Simulation summary

Compound  Symmetry  Functional  Result  experiment
RbH$_5$P$_2$O$_8$  C2/c  HSE06  electronic permittivity 2.18; refractive index 1.48; birefringence 0.057; reflectance below the gap 0.037; electronic polarisability 12.6 Å³ per formula unit  -
Sr$_4$CoO$_6$  R$\bar{3}$c  HSE06  electronic permittivity 4.41; refractive index 2.10; birefringence 0.045; reflectance below the gap 0.126; electronic polarisability 19.9 Å³ per formula unit  -
Sr$_3$LaTa$_3$O$_{12}$  R3m  HSE06  electronic permittivity 4.28; refractive index 2.07; birefringence 0.053; reflectance below the gap 0.121; electronic polarisability 31.1 Å³ per formula unit  -
Zn2SnSiN4  I-4  HSE06  electronic permittivity 5.29; refractive index 2.30; birefringence 0.011; reflectance below the gap 0.155; electronic polarisability 13.2 Å³ per formula unit  -
Ti$_3$V$_2$O$_9$  C2/c  HSE06  electronic permittivity 5.91; refractive index 2.43; birefringence 0.105; reflectance below the gap 0.174; electronic polarisability 21.5 Å³ per formula unit  -
Ba$_2$NCl  R$\bar{3}$m  HSE06  electronic permittivity 4.43; refractive index 2.11; birefringence 0.138; reflectance below the gap 0.127; electronic polarisability 13.9 Å³ per formula unit  -
MgGa$_2$Se$_4$  R$\bar{3}$m  r2SCAN and r2SCAN+rVV10  electronic permittivity 6.31; ionic permittivity 3.26; refractive index 2.51; birefringence 0.080; reflectance below the gap 0.185; electronic polarisability 25.6 Å³ per formula unit  MgGa2Se4 (I-4): size of the birefringence = 0.048 (at 546 nm, polarizing microscope with Berek compensator)
Cs$_4$FeO$_3$  P$\bar{1}$  r2SCAN+U+rVV10 and HSE06  electronic permittivity 3.47; ionic permittivity 6.91; refractive index 1.86; birefringence 0.032; reflectance below the gap 0.091; electronic polarisability 22.3 Å³ per formula unit  -
CsTmCoS3  Cmcm  r2SCAN+rVV10 and HSE06  electronic permittivity 4.79; ionic permittivity 5.91; refractive index 2.19; birefringence 0.342; reflectance below the gap 0.139; electronic polarisability 20.5 Å³ per formula unit  -
ErZnAsO  P4/nmm  HSE06  electronic permittivity 8.58; refractive index 2.93; birefringence 0.432; reflectance below the gap 0.241; electronic polarisability 11.5 Å³ per formula unit  -
Sr5CaO6  C2/m  HSE06  electronic permittivity 3.37; refractive index 1.83; birefringence 0.001; reflectance below the gap 0.087; electronic polarisability 21.0 Å³ per formula unit  -
Nb$_3$Sb$_3$O$_{13}$  Cm  HSE06  electronic permittivity 4.25; refractive index 2.06; birefringence 0.183; reflectance below the gap 0.120; electronic polarisability 36.6 Å³ per formula unit  -
CaBe2As2  P-3m1  r²SCAN  electronic permittivity 9.11; ionic permittivity 5.50; refractive index 3.02; birefringence 0.094; reflectance below the gap 0.252; electronic polarisability 15.4 Å³ per formula unit  -
Tl$_3$AsSe$_3$  R3m  HSE06  electronic permittivity 10.1; refractive index 3.17; birefringence 0.202; reflectance below the gap 0.271; electronic polarisability 36.1 Å³ per formula unit  refractive index = 3.15 (single crystal, at 3390 nm, light polarisation listed as perpendicular, [100] acoustic wave)
Zn$_4$MnTe$_5$  I$\bar{4}$  HSE06  electronic permittivity 7.07; refractive index 2.66; birefringence 0.000; reflectance below the gap 0.205; electronic polarisability 45.8 Å³ per formula unit  -
SrSeO$_3$  P2$_1$/c  HSE06  electronic permittivity 3.00; refractive index 1.73; birefringence 0.114; reflectance below the gap 0.072; electronic polarisability 7.64 Å³ per formula unit  -
CrP$_5$O$_{15}$  P2$_1$/m  r2SCAN+U+rVV10 shifted to the HSE06 gap  electronic permittivity 3.76; birefringence at long wavelengths 0.649; birefringence at 589 nm 1.747; onset of direct absorption at 1 per μm 1.51 eV; calculated onset above band gap 0.00 eV; onset of direct absorption at 10 per μm 1.53 eV  -
Y$_2$Ag$_2$SeS$_3$  Cm  HSE06  electronic permittivity 6.67; refractive index 2.58; birefringence 0.127; reflectance below the gap 0.195; electronic polarisability 28.2 Å³ per formula unit  -
AlCrW$_2$O$_8$  P2/c  r2SCAN+U and HSE06  electronic permittivity 6.02; ionic permittivity 11.7; refractive index 2.45; birefringence 0.209; reflectance below the gap 0.177; electronic polarisability 18.4 Å³ per formula unit  -
MgCdO$_2$  R3m  HSE06  electronic permittivity 3.55; refractive index 1.89; birefringence 0.013; reflectance below the gap 0.094; electronic polarisability 6.13 Å³ per formula unit  -
AgZnGaS3  Cm  r²SCAN  electronic permittivity 6.04; ionic permittivity 2.99; refractive index 2.46; birefringence 0.057; reflectance below the gap 0.178; electronic polarisability 18.7 Å³ per formula unit  -
La2O2(SO4)  C2/c  r²SCAN  electronic permittivity 3.58; ionic permittivity 11.0; refractive index 1.89; birefringence 0.074; reflectance below the gap 0.095; electronic polarisability 13.7 Å³ per formula unit  -
TlBr2  Pnna  r2SCAN and r2SCAN+rVV10  electronic permittivity 4.32; ionic permittivity 6.68; refractive index 2.08; birefringence 0.059; reflectance below the gap 0.123; electronic polarisability 13.2 Å³ per formula unit  -
Sr3CaMn2O8  P4mm  HSE06  electronic permittivity 4.97; refractive index 2.23; birefringence 0.064; reflectance below the gap 0.145; electronic polarisability 23.8 Å³ per formula unit  -
Mo$_2$TeSe$_3$  P$\bar{6}$m2  r2SCAN and r2SCAN+rVV10  electronic permittivity 14.0; ionic permittivity 0.55; refractive index 3.74; birefringence 1.453; reflectance below the gap 0.335; electronic polarisability 25.4 Å³ per formula unit  -
In$_2$MoO$_6$  P4$_2$/mnm  HSE06  electronic permittivity 5.20; refractive index 2.28; birefringence 0.113; reflectance below the gap 0.152; electronic polarisability 15.4 Å³ per formula unit  -
NiMnCr2O6  R3  r2SCAN+U and HSE06  electronic permittivity 6.14; ionic permittivity 5.32; refractive index 2.48; birefringence 0.030; reflectance below the gap 0.180; electronic polarisability 14.5 Å³ per formula unit  -
Tb4N2Se3  C2/m  HSE06  electronic permittivity 6.18; refractive index 2.49; birefringence 0.116; reflectance below the gap 0.182; electronic polarisability 31.5 Å³ per formula unit  -
rutile GeO$_2$  P4$_2$/mnm  r²SCAN  electronic permittivity 4.01; ionic permittivity 8.85; refractive index 2.00; birefringence 0.081; reflectance below the gap 0.111; electronic polarisability 3.34 Å³ per formula unit  electronic permittivity = 4.1 (in the basal plane), refractive index = 2.05 (tetragonal, rutile); GeO2 (hexagonal, P3121): size of the birefringence = 0.04
BeGaAlTiO$_6$  Cm  PBEsol  electronic permittivity 4.64; lowest optical vibration at Γ 91 cm⁻¹; highest vibration at Γ, with the longitudinal shift 955 cm⁻¹; static birefringence 6.00; lowest polar vibration 91 cm⁻¹  -
SrMgNiH$_4$  P2$_1$3  r²SCAN  electronic permittivity 6.35; ionic permittivity 11.0; refractive index 2.52; birefringence 0.000; reflectance below the gap 0.187; electronic polarisability 12.4 Å³ per formula unit  -
K3GeO3(NH2)  P-1  r²SCAN  electronic permittivity 2.64; ionic permittivity 4.07; refractive index 1.62; birefringence 0.010; reflectance below the gap 0.056; electronic polarisability 12.4 Å³ per formula unit  -